Simulation summary

compound & symmetry & system & method & remark & result & expt. \\
\hline
BaPdGa & Pbcm & - & DFT (r2SCAN) & - & interband ε2 (0.5 eV) 41; interband ε2 (0.75 eV) 30; interband ε2 (1 eV) 26; interband ε2 (1.25 eV) 26; interband ε2 (1.5 eV) 26; interband ε2 (2 eV) 19 & - \\
Al2 In4 P1 Sb5 & P3m1, #156 & +3% (0001) biaxial strain & GAM & - & energy relative to the unstrained cell 14.59 meV/atom; mean in-plane stress, positive in tension 2.227 GPa & - \\
Bi2 Cl1 O4 Tm1 & P4/mmm, #123 & electron transport & r2SCAN with spin–orbit coupling & - & highest power factor over relaxation time (300 K) 2.4 ×10¹⁰ W/(m K² s); highest power factor over relaxation time (600 K) 6.5 ×10¹⁰ W/(m K² s); highest power factor over relaxation time (900 K) 12 ×10¹⁰ W/(m K² s) & - \\
Pr5 Si3 & I4/mcm, #140 & - & DFT (r2SCAN) & - & formation energy -0.65 eV per atom & - \\
film of VNi$_{3}$(101) [I4/mmm] on palladium diselenide (001) [Pbca] & - & - & r2SCAN+rVV10 with HSE06 band edges & this method failed a lab check: a barrier's change between two metals on one substrate & hole barrier 0.37 eV & - \\
O6 Pu1 Ti2 & C2/m, #12 & - & r2SCAN shifted to the HSE06 gap & - & onset of direct absorption at 1 per μm 3.31 eV; theoretical onset above band gap 0.27 eV; onset of direct absorption at 10 per μm 4.88 eV; direct absorption at 589 nm 0.00 per μm; efficiency of an ideal solar cell 0.5 μm thick by direct absorption 2.0 % & - \\
Ba1 Pb5 S6 & C2/m, #12 & - & hybrid DFT (HSE06) & - & theoretical band gap 1.56 eV & - \\
Bi2 O3 & P2$_{1}$/c, #14 & T = 300 K & DFT (r2SCAN) & - & frequency below which heat is carried in 100 nm grains (50%) 29 cm-1; frequency below which heat is carried in 100 nm grains (90%) 262 cm-1 & - \\
Ge3 Pd2 Y2 & Cmcm, #63 & - & DFT (r2SCAN) & - & mean Bader charge (Y) 1.69 e; mean Bader charge (Pd) -0.67 e; mean Bader charge (Ge) -0.68 e & - \\
CsKOsBr6 & C2 & - & r2SCAN+rVV10 & - & sizes of spin moments (with spin-orbit coupling, Os) 1.14 μB & - \\
Ag1 Nb3 & Pm$\bar{3}$n, #223 & - & DFT (r2SCAN) & - & volume 17.8 Å³ per atom & - \\
B1 MgO & - & uniaxial strain ε = +1% along [111] & DFT-PBEsol & - & volume 9.4 Å³ per atom & unstrained MgO (Fm-3m): volume = 9.31 Å³/atom (296 K, diffraction) \\